Simulation summary

Ti2N on GaSb(001) / r2SCAN / interface energy E_int 1.56 J/m2
C18H32Cl2N12O4Zn in P-1 / r²SCAN+rVV10 / effective mass of holes at 6° to the a-axis 8.9 mₑ / hole effective mass mh* at 11° from the b* axis 17 mₑ / mh at 8° to the (001) plane normal 26 mₑ
tetragonal Bi2O2Te (103) with a cubic RbH (110) overlayer / r²SCAN+rVV10 with HSE06 band edges / barrier height for holes going from RbH to Bi2O2Te -1.87 eV
Pd3RhSnTe in Pmn21 / r²SCAN+rVV10 / ρ 10.64 g/cm3 / energy above the lowest-energy combination of other phases 111 meV/atom / E_coh 4.56 eV atom⁻¹ / total DOS at the Fermi energy 0.40 per eV per atom
Ga2Sc6Sn in Immm / r2SCAN / DOS at the Fermi level (SOC included) 0.84 per eV per atom
BaCa4Se5 in C2/m / r²SCAN+rVV10 and r²SCAN / Frohlich coupling strength for holes 1.94 / hole polaron binding energy 58 meV / h⁺ polaron eff. mass 1.0 mₑ / effective longitudinal optical phonon frequency 29 meV
Cl6MnRa2 in P21/c / r²SCAN+U+rVV10 / calculated E_gap 4.46 eV
HT-lithium cobalt oxide / r²SCAN+D3 / aggregate shear modulus 108 GPa / E_iso 266 GPa / Poisson's ratio (polycrystalline average) 0.238 / c11 410 GPa / c12 111 GPa / c13 72.5 GPa [experimental value: shear modulus = 80 GPa (pulse-echo ultrasound), Young's modulus = 191 GPa (nanoindentation), Poisson's ratio = 0.24 (pulse-echo ultrasound)]
Na3O3Sb in I-43m, O_{i} / HSE06 / acceptor ionization energy (0/−) 2.35 eV / (0/−) charge transition level below the CBM 1.73 eV / (−/2−) charge transition level above the VBM 3.05 eV / (−/2−) charge transition level below the CBM 1.03 eV
NbV2Rh3 in P4/mmm / MACE-MPA-0 (machine-learned potential) / bulk modulus K 223 GPa
La5NaS8 in I-4 / r2SCAN / calculated direct band gap 2.33 eV
C8H12Ag2N4O6S in C2/c / r²SCAN+rVV10 / stiffness matrix element C11 71.8 GPa / stiffness matrix element C12 43.4 GPa / stiffness matrix element C13 25.5 GPa / stiffness matrix element C22 35.6 GPa / stiffness matrix element C23 18.3 GPa / stiffness matrix element C33 42.8 GPa
AgAu5Hf4Pd2 in I4mm, I4mm atomic arrangement with 10% mixed pairs / MACE-MPA-0 (machine-learned potential) / formation energy per atom -0.61 eV atom⁻¹
Ni5PdTe8 in F-43m / HSE06 / calculated E_gap 0.00 eV
Pt3W in C2/m, (20-1) face / r2SCAN / WF 5.17 eV
Ag3F6Mn in P21/c / r²SCAN+U / E_hull 8 meV/atom / ρ 5.91 g/cm3
Ge2Te3 in P1 / r²SCAN+rVV10 / ρ 4.98 g/cm3 / energy above the lowest-energy combination of other phases 18 meV/atom / E_coh 3.16 eV atom⁻¹
strontium indium sulfide in Fddd, F_{S}, site multiplicity 32, Wyckoff letter h, frac. coords 0.0 0.09 0.5 / HSE06 (remark: further charges may be stable) / (+/−) charge transition level above the VBM 2.52 eV / (+/−) charge transition level below the CBM 0.70 eV
BaBiF6 in R-3m, 8 GPa / optB88-vdW / electronic density of states near the Fermi level (within about 0.2 eV) 0.360 states/eV per atom
C5H9Cl5MoNO2 in P21 / HSE06 / calculated E_gap 3.00 eV
Br4F2K2Ti in C2/m / r²SCAN+rVV10 / m*_DOS (electrons) 7.5 mₑ / effective density of states in the conduction band at room temperature 5.1e+20 cm⁻³ / energy difference between the first and second conduction bands 0.65 eV / effective mass (holes) 1.4 mₑ / valence band DOS mass 1.7 mₑ / NV (300 K) 5.5e+19 cm⁻³
BaO8P2Pd in C2/m / r2SCAN / average volume per atom 13.4 A^3/atom
Ni5Zn in Cmmm / r2SCAN / resistivity–mean free path product along the worst axis 9.30 ×10⁻¹⁶ Ω m² / transport spin polarisation 61 %
Al0.38Si0.31B0.16Mg0.15O0.962N0.412 glass / r²SCAN+rVV10 (remark: a learned potential made the glass) / electronic contribution to the dielectric constant 2.91 / static dielectric constant (electronic + ionic) 7.52